Calculations on BiAgFr₂Br₂Cl₄ in I4/mmm, #139 with DFT-r2SCAN yield a mean electronic relative permittivity of 4.059 and a long-wavelength refractive index (mean over directions) of 2.015.
Calculations on the (010) surface of Ca2MoO4 in Pbca (ending in O over Ca) with r²SCAN+U yield a surface energy of 1.10 J/m2.
With DFT-r2SCAN, we obtain for SnRh₂ in Pnma, #62 a theoretical band gap of 0.00 eV.
With SCAN, we obtain for Na₃CN₅ in Pm3̄m, #221 a formation energy of -0.38 eV/atom.
Calculations on Ti2V3Mn in R-3m with HISS yield a volume of 13.8 Å³/atom.
Calculations on Pm-3m CsBr(110) on P4/nmm ThOTe(001) with r²SCAN+rVV10 yield a work of separation of 0.228 J/m², a shortest distance across of 3.75 Å and an interface dipole of -0.398 eV.
Calculations on rock-salt indium phosphide in Fm3̄m, #225 (under uniaxial strain of +0.8% in the [110] direction) with GFN1-xTB (tight binding) yield an energy relative to the unstrained cell of 0.319 meV/atom and a uniaxial stress, positive in tension of 0.638 GPa.
With r²SCAN+rVV10, we obtain for I4/mmm TiAl3(101) on I4/mmm In(110) a work of separation of 2.21 J/m² and a shortest distance across of 2.75 Å.
Calculations on Fddd Sc₂S₃(001) deposited on P4̄3m Cu₃NbS₄(110) with r²SCAN+rVV10 yield a work of separation of 0.908 J/m², a shortest distance across of 2.16 Å and an interface dipole of 0.136 eV.
With r²SCAN+rVV10, we obtain for a self-trapped electron in Sc₂GeTe₄ in C2/m, #12 (remark: no self-trapped carrier was found) a trapping energy of 0.00 eV.
Calculations on AlVFe₂ in P4/mmm, #123 with DFT-r2SCAN yield a nearest neighbours (Fe–V) of 2.42 Å and a nearest neighbours (Fe–Al) of 2.49 Å.
With r²SCAN+rVV10, we obtain for Cu₅YS₄ in P2₁/c, #14 a volume of 16.6 Å³/atom.
With HSE06 with spin–orbit coupling, we obtain for holes in ordered MgGeAs₁.₅P₀.₅ in C2, #5 a Seebeck coefficient at 300 K (doping 1e+18 per cm³) of 377 μV/K, a Seebeck coefficient at 300 K (doping 1e+19 per cm³) of 205 μV/K, a Seebeck coefficient at 300 K (doping 1e+20 per cm³) of 112 μV/K and a Seebeck coefficient at 300 K (doping 1e+21 per cm³) of 46 μV/K.
With r²SCAN with spin–orbit coupling, we obtain for electrons in ZnCs₃Cl₅ in I4/mcm, #140 a Seebeck coefficient at 900 K (doping 1e+18 per cm³) of -538 μV/K, a Seebeck coefficient at 900 K (doping 1e+19 per cm³) of -341 μV/K and a Seebeck coefficient at 900 K (doping 1e+20 per cm³) of -158 μV/K.
Calculations on PtNi₃Mg₃O₈ in R3̄m, #166 with r²SCAN+U yield a bulk modulus of 161 GPa.
Calculations on Al₂Be₃Y₃Si in P6̄2m, #189 with DFT-r2SCAN yield a magnetic moment of 0.00 μB/atom.
With DFT-r2SCAN, we obtain for Ba₂Sc₂B₄O₁₁ in C2/c, #15 a field gradient Vzz (Ba) of -4.91 ×10²¹ V/m², a field gradient's asymmetry (Ba) of 0.85, a quadrupole coupling size (Ba) of 28.0 MHz and a highest NQR line (Ba) of 15.6 MHz.
With OFR2, we obtain for β-strontium cyanamide a lattice constant a of 3.948 Å and a lattice constant c of 15.020 Å. In experiments on it, a = 3.973, c = 15.028 Å (293 K, diffraction).
With DFT-r2SCAN, we obtain for SnMoV₂ in P4/mmm, #123 a magnetic moment of 0.16 μB/atom.
Calculations on HfMgY₂N in P4/mmm, #123 with DFT-r2SCAN yield a formation energy of -0.75 eV/atom.
With r²SCAN+rVV10, we obtain for AuGeF₆ in P1̄, #2 an elastic constant (C24) of 6.6 GPa, an elastic constant (C25) of -11.4 GPa, an elastic constant (C26) of -1.8 GPa, an elastic constant (C34) of -10.1 GPa, an elastic constant (C35) of 7.3 GPa and an elastic constant (C36) of -3.3 GPa.
With DFT-r2SCAN, we obtain for AgVO3 in R-3 (at 300 K) a lattice thermal conductivity of 2.4 W/(m K), an isotopically pure lattice thermal conductivity of 2.4 W/(m K), a lattice thermal conductivity in 100 nm grains of 2.1 W/(m K), a lattice thermal diffusivity of 0.87 mm²/s, an isochoric heat capacity of 2.71 MJ/(m³ K) and a heat capacity weighted anharmonic linewidth percent of frequency of 6.7.
Calculations on Cu₂KH₃P₂O₈F₂ in C2/m, #12 with r²SCAN+U yield a volume of 11.0 Å³/atom.
Calculations on La5Ru3 in P-1 with DFT-r2SCAN yield a plasma frequency of 2.02 eV, a rms Fermi velocity of 2.37 ×10⁵ m/s, a resistivity times mean free path of 30.8 ×10⁻¹⁶ Ω m², a lowest plasma frequency of 1.87 eV, a highest plasma frequency of 2.11 eV and a resistivity times mean free path along best axis of 28.2 ×10⁻¹⁶ Ω m².
Calculations on Hf3O3N2 in Cm with DFT-r2SCAN yield a highest polar longitudinal frequency of 865 cm-1.
Calculations on interstitial Al diffusion in carbon (C) (diamond-cubic, singly positive) with DFT-r2SCAN yield a migration barrier (in all three dimensions) of 0.46 eV.
With r²SCAN+rVV10, we obtain for ZrGaTlCl₆ in P3̄1c, #163 a distance to the next valence band of 0.01 eV.
Calculations on holes in ThCuKS₃ in Cmcm, #63 with r²SCAN with spin–orbit coupling yield a highest power factor over relaxation time (300 K) of 9.5 ×10¹⁰ W/(m K² s), a highest power factor over relaxation time (600 K) of 22 ×10¹⁰ W/(m K² s) and a highest power factor over relaxation time (900 K) of 27 ×10¹⁰ W/(m K² s).
With GAM, we obtain for ordered In₀.₆Al₀.₄P₀.₂Sb₀.₈ in R3m, #160 (ε_biax = +1% in the (0001) plane) a lowest optical phonon at the zone centre (negative if imaginary) of 30.29 cm⁻¹.
With HSE06 with spin–orbit coupling, we obtain for electrons in ZnBeSe2 in Pmn21 a Seebeck coefficient at 900 K (doping 1e+18 per cm³) of -641 μV/K, a Seebeck coefficient at 900 K (doping 1e+19 per cm³) of -449 μV/K, a Seebeck coefficient at 900 K (doping 1e+20 per cm³) of -286 μV/K and a Seebeck coefficient at 900 K (doping 1e+21 per cm³) of -145 μV/K.
Calculations on Gd₄CeP₅ in C2/m, #12 with DFT-r2SCAN yield a theoretical band gap of 0.00 eV.
Calculations on BaIn2F8 in C2/m (at 300 K) with DFT-r2SCAN yield a median free path (heat carriers) of 11 nm, a median speed (heat carriers) of 2.6 km/s and a median lifetime (heat carriers) of 3.8 ps.